First-principles data

RbGaTe2 in I-42d | first-order quasi-harmonic phonons in HSE06+D3 (with r²SCAN's k-mesh correction) | coefficient of linear thermal expansion αL at 300 K, averaged over directions (HSE06 hybrid functional) 22.8 10⁻⁶/K | HSE06-calculated mean Grüneisen constant at 300 K 1.19 | isochoric temperature derivative of pressure at 300 K from the HSE06 hybrid functional 1.37 MPa/K | Reuss bulk modulus BR at 300 K (HSE06) 18.6 GPa | constant-pressure heat capacity Cp at 300 K (HSE06) 99.2 J/(mol K) | quasi-harmonic atomic volume at 300 K (HSE06) 35.46 A^3/atom
praseodymium orthotantalate (PrTaO4) in C2/c | first-order quasi-harmonic phonons in HSE06 (with r²SCAN's k-mesh correction) | coefficient of linear thermal expansion αL at 300 K, averaged over directions (HSE06 hybrid functional) 9.8 10⁻⁶/K | mean linear thermal expansion coefficient from 300 to 1000 K calculated with HSE06 10.8 10⁻⁶/K | HSE06-calculated mean Grüneisen constant at 300 K 1.69 | isochoric temperature derivative of pressure at 300 K from the HSE06 hybrid functional 3.97 MPa/K | Reuss bulk modulus BR at 300 K (HSE06) 129.8 GPa | constant-pressure heat capacity Cp at 300 K (HSE06) 117.0 J/(mol K)
LuOs2Si2 in I4/mmm | first-order quasi-harmonic phonons in HSE06 (with r²SCAN's k-mesh correction) | coefficient of linear thermal expansion αL at 300 K, averaged over directions (HSE06 hybrid functional) 6.1 10⁻⁶/K | mean linear thermal expansion coefficient from 300 to 1000 K calculated with HSE06 6.6 10⁻⁶/K | HSE06-calculated mean Grüneisen constant at 300 K 1.51 | isochoric temperature derivative of pressure at 300 K from the HSE06 hybrid functional 3.43 MPa/K | Reuss bulk modulus BR at 300 K (HSE06) 183.1 GPa | constant-pressure heat capacity Cp at 300 K (HSE06) 112.5 J/(mol K)
olivine-type calcium thiosilicate (Ca2SiS4) | first-order quasi-harmonic phonons in HSE06 (with r²SCAN's k-mesh correction) | coefficient of linear thermal expansion αL at 300 K, averaged over directions (HSE06 hybrid functional) 9.6 10⁻⁶/K | mean linear thermal expansion coefficient from 300 to 1000 K calculated with HSE06 10.4 10⁻⁶/K | HSE06-calculated mean Grüneisen constant at 300 K 0.85 | isochoric temperature derivative of pressure at 300 K from the HSE06 hybrid functional 1.23 MPa/K | Reuss bulk modulus BR at 300 K (HSE06) 41.9 GPa | constant-pressure heat capacity Cp at 300 K (HSE06) 154.0 J/(mol K)
CaLaMgTaO6 in P21 | first-order quasi-harmonic phonons in HSE06 (with r²SCAN's k-mesh correction) | coefficient of linear thermal expansion αL at 300 K, averaged over directions (HSE06 hybrid functional) 9.1 10⁻⁶/K | mean linear thermal expansion coefficient from 300 to 1000 K calculated with HSE06 10.4 10⁻⁶/K | HSE06-calculated mean Grüneisen constant at 300 K 1.51 | isochoric temperature derivative of pressure at 300 K from the HSE06 hybrid functional 3.99 MPa/K | Reuss bulk modulus BR at 300 K (HSE06) 143.9 GPa | constant-pressure heat capacity Cp at 300 K (HSE06) 200 J/(mol K)
delafossite CuAlO2 in R-3m | first-order quasi-harmonic phonons in HSE06 (with r²SCAN's k-mesh correction) | coefficient of linear thermal expansion αL at 300 K, averaged over directions (HSE06 hybrid functional) 6.4 10⁻⁶/K | mean linear thermal expansion coefficient from 300 to 1000 K calculated with HSE06 8.4 10⁻⁶/K | HSE06-calculated mean Grüneisen constant at 300 K 1.13 | isochoric temperature derivative of pressure at 300 K from the HSE06 hybrid functional 3.30 MPa/K | Reuss bulk modulus BR at 300 K (HSE06) 169.6 GPa | constant-pressure heat capacity Cp at 300 K (HSE06) 71.2 J/(mol K); vs lab value: linear thermal expansion coefficient 11.2 10⁻⁶/K (delafossite, along a, 298 to 1273 K), bulk modulus 200 GPa (high-pressure X-ray diffraction)
B27 titanium monosilicide (TiSi) | first-order quasi-harmonic phonons in HSE06 (with r²SCAN's k-mesh correction) | coefficient of linear thermal expansion αL at 300 K, averaged over directions (HSE06 hybrid functional) 7.5 10⁻⁶/K | mean linear thermal expansion coefficient from 300 to 1000 K calculated with HSE06 8.56 10⁻⁶/K | HSE06-calculated mean Grüneisen constant at 300 K 1.49 | isochoric temperature derivative of pressure at 300 K from the HSE06 hybrid functional 3.55 MPa/K | Reuss bulk modulus BR at 300 K (HSE06) 156.1 GPa | constant-pressure heat capacity Cp at 300 K (HSE06) 42.4 J/(mol K); vs lab value: linear thermal expansion coefficient 8.8 10⁻⁶/K (293 to 643 K), heat capacity 45.4 J/(mol K) (298 K)
ε-tantalum(III) nitride (TaN) in P-62m | first-order quasi-harmonic phonons in HSE06 (with r²SCAN's k-mesh correction) | coefficient of linear thermal expansion αL at 300 K, averaged over directions (HSE06 hybrid functional) 3.8 10⁻⁶/K | mean linear thermal expansion coefficient from 300 to 1000 K calculated with HSE06 4.9 10⁻⁶/K | HSE06-calculated mean Grüneisen constant at 300 K 1.46 | isochoric temperature derivative of pressure at 300 K from the HSE06 hybrid functional 3.81 MPa/K | Reuss bulk modulus BR at 300 K (HSE06) 329.1 GPa | constant-pressure heat capacity Cp at 300 K (HSE06) 35.8 J/(mol K); vs lab value: linear thermal expansion coefficient 3.2 10⁻⁶/K (ε, hexagonal), bulk modulus 288 GPa (powder, synchrotron X-ray diffraction in a diamond anvil cell), heat capacity 41 J/(mol K) (ε, hexagonal)
gallium monophosphide (GaP) | first-order quasi-harmonic phonons in HSE06 (with r²SCAN's k-mesh correction) | coefficient of linear thermal expansion αL at 300 K, averaged over directions (HSE06 hybrid functional) 4.9 10⁻⁶/K | mean linear thermal expansion coefficient from 300 to 1000 K calculated with HSE06 5.7 10⁻⁶/K | HSE06-calculated mean Grüneisen constant at 300 K 0.72 | isochoric temperature derivative of pressure at 300 K from the HSE06 hybrid functional 1.26 MPa/K | Reuss bulk modulus BR at 300 K (HSE06) 85.6 GPa | constant-pressure heat capacity Cp at 300 K (HSE06) 43.6 J/(mol K); vs lab value: linear thermal expansion coefficient 5.3 10⁻⁶/K (zincblende, single crystal, 300 K, n-type, 1-8e16 cm-3), Grüneisen parameter 0.76 (high-temperature value, thermal expansion), bulk modulus 87.5 GPa (zinc blende, single crystal, single-crystal XRD in diamond anvil cell), heat capacity 44.4 J/(mol K) (298 K)
La2RuRh4B4 in Fmmm | first-order quasi-harmonic phonons in HSE06 (with r²SCAN's k-mesh correction) | coefficient of linear thermal expansion αL at 300 K, averaged over directions (HSE06 hybrid functional) 7.1 10⁻⁶/K | mean linear thermal expansion coefficient from 300 to 1000 K calculated with HSE06 8.0 10⁻⁶/K | HSE06-calculated mean Grüneisen constant at 300 K 1.67 | isochoric temperature derivative of pressure at 300 K from the HSE06 hybrid functional 4.09 MPa/K | Reuss bulk modulus BR at 300 K (HSE06) 189.1 GPa | constant-pressure heat capacity Cp at 300 K (HSE06) 231 J/(mol K)
GaAl2Te3 in C2/m | first-order quasi-harmonic phonons in HSE06+D3 (with r²SCAN's k-mesh correction) (remark: relaxed again to an a axis 10% shorter than its try's) | coefficient of linear thermal expansion αL at 300 K, averaged over directions (HSE06 hybrid functional) 9.1 10⁻⁶/K | HSE06-calculated mean Grüneisen constant at 300 K 0.52 | constant-pressure heat capacity Cp at 300 K (HSE06) 139.2 J/(mol K) | isochoric temperature derivative of pressure at 300 K from the HSE06 hybrid functional 0.68 MPa/K
GaGePN4 in R3 | first-order quasi-harmonic phonons in HSE06 (with r²SCAN's k-mesh correction) | coefficient of linear thermal expansion αL at 300 K, averaged over directions (HSE06 hybrid functional) 1.6 10⁻⁶/K | mean linear thermal expansion coefficient from 300 to 1000 K calculated with HSE06 3.0 10⁻⁶/K | HSE06-calculated mean Grüneisen constant at 300 K 0.47 | isochoric temperature derivative of pressure at 300 K from the HSE06 hybrid functional 1.02 MPa/K | Reuss bulk modulus BR at 300 K (HSE06) 211.7 GPa | constant-pressure heat capacity Cp at 300 K (HSE06) 106.4 J/(mol K)